Crystal	Space group	Case	Functional	Remark	Result	measured
barium molybdate(VI)	I41/amd	(101) facet, top layer O, then Mo, O and 2 O, from the bulk band edges	r2SCAN meta-GGA	-	E_vac − E_CBM 4.6 eV	-
Sr2Ge2Se5	P21/c	-	r2SCAN+rVV10 shifted to the HSE06 gap	-	calculated absorption threshold measured from the band-gap energy 0.24 eV; optical absorption edge at 10 μm⁻¹ (direct transitions only) 2.78 eV; optical absorption coefficient for vertical transitions at a wavelength of 589 nm 0.00 per μm; ideal solar cell efficiency for a 0.5 μm thick absorber with direct absorption only 13.8 %	-
SrNiPdO4	Imma	-	r2SCAN+U	-	Ni 3d orbital occupancy per atom 8.2; normalized first moment of the occupied Ni 3d projected density of states about the VBM -3.30 eV; Pd 4d orbital occupancy per atom 7.9; normalized first moment of the occupied Pd 4d projected density of states about the VBM -4.41 eV; O 2p orbital occupancy per atom 5.0; normalized first moment of the occupied O 2p projected density of states about the VBM -3.43 eV	-
CoPd5	P-6m2	-	DFT-LDA	-	magnetic moment per atom 0.5 Bohr magnetons per atom	-
LiRuPdSi	F-43m	-	r2SCAN meta-GGA	-	DOS(E_F) 0.28 per eV per atom	-
NaTm(SO4)2	P21/m	-	r2SCAN meta-GGA	-	nearest-neighbour S–O distance 1.45 Å; nearest-neighbour Tm–O distance 2.22 Å; nearest-neighbour Na–O distance 2.26 Å	-
calcium selenogallate	Fddd	F incorporated on the Se sublattice, Wyckoff site 32h, x = 0.0, y = 0.09, z = 0.25	r2SCAN with HSE06 band edges	-	ZPL energy for hole capture by the -1 charge state 1.76 eV; relaxation energy for hole capture in charge state -1 1.25 eV; mean phonon energy E_ph for capture of a hole by the -1 charge state 16 meV; lower limit of the Huang-Rhys parameter for hole capture at q = -1 77.9; classical hole capture barrier (q = -1) 0.05 eV	-
MgSn(BO3)2	R-3	-	HSE06+D3	-	calculated minimum direct energy gap 6.17 eV; mass per unit volume 4.61 g/cm3; E_hull (compound itself excluded from the hull) -18 meV/atom	-
hexagonal digallium trisulfide	-	S vacancy, under growth conditions most conducive to the defect, on the 6a site at (0.0, 0.35, 0.87)	r2SCAN with HSE06 band edges	further charges may be stable	defect formation enthalpy with the Fermi energy at midgap 1.46 eV	-
AlGe	P-1	-	r2SCAN meta-GGA	-	second-order elastic constant C44 39.2 GPa; second-order elastic constant C55 32.3 GPa; second-order elastic constant C66 49.9 GPa; second-order elastic constant C14 4.9 GPa; second-order elastic constant C15 -8.1 GPa; second-order elastic constant C16 -4.0 GPa	-
SnPb2O4	P1	biaxially strained by +4.5% in the (001) plane, cell otherwise fixed	rVV10	without LO-TO splitting	ω_max(Γ) 565 1/cm	-
HfTiZn	I4mm	-	r2SCAN meta-GGA	-	real permittivity ε′ at 633 nm 7.9; Im(ε) at 633 nm 29	-
Fm-3m ZrN(100) on Im-3m Ta(100)	-	-	r2SCAN+rVV10	-	separation work 4.92 J/m²; shortest film–substrate distance 2.13 Å; contact potential difference (CPD) -1.78 eV	-
KY2CuS4	Cmcm	-	r2SCAN meta-GGA	-	mean atomic volume 23 Å^3/atom	volume = 22.50 Å³/atom (diffraction)
AgPuSnCl6	P-31c	-	r2SCAN+U	-	absolute value of eQV_zz/h at the chlorine nucleus 14.1 MHz; highest Cl NQR frequency 7.77 MHz	-
ilmenite-type NaNbO3	R-3	-	vdW-DF-cx	-	calculated bandgap energy 4.0 eV	NaNbO3 (Pbcm): band gap = 3.4 eV (photoconductivity)
Ta3W2	I4/mmm	-	r2SCAN meta-GGA	-	shear modulus G 64 GPa; Young modulus 177 GPa	Ta0.6W0.4 (alloy, Im-3m): Young's modulus = 290 GPa (polycrystal, powder metallurgy, read from smoothed curve)
HgCdTe2	I-42d	conduction-band electrons	HSE06 with spin–orbit coupling	-	S (300 K, doping 1e+18 cm⁻³) -130 μV/K; S (300 K, doping 1e+19 cm⁻³) -42 μV/K	-
Al(001) bonded to SrF2(111) (fluorite structure)	-	-	r2SCAN+rVV10 with HSE06 band edges	-	φ_Bn 2.87 eV	-
YSe3	Cmcm	-	r2SCAN+rVV10	-	bulk layer spacing d 12.16 Å; shortest interlayer contact distance d_min 4.03 Å	-
calcio-olivine (calcium orthosilicate)	-	H interstitial, Δμ at the growth limit of lowest defect ΔH_f	r2SCAN with HSE06 band edges	-	defect formation enthalpy with the Fermi energy at midgap 1.15 eV	-
NbNiGa	F-43m	-	r2SCAN meta-GGA	-	mean atomic volume 16 Å^3/atom	-
K2CrRh2S6	C2/m	-	r2SCAN meta-GGA	-	nearest-neighbour Rh–S distance 2.38 Å; nearest-neighbour Cr–S distance 2.42 Å; nearest-neighbour K–S distance 3.14 Å	-
CsYTe3O8	R-3	-	revPBE+D3	-	mean atomic volume 17 Å^3/atom	volume = 17.48 Å³/atom (298 K, diffraction)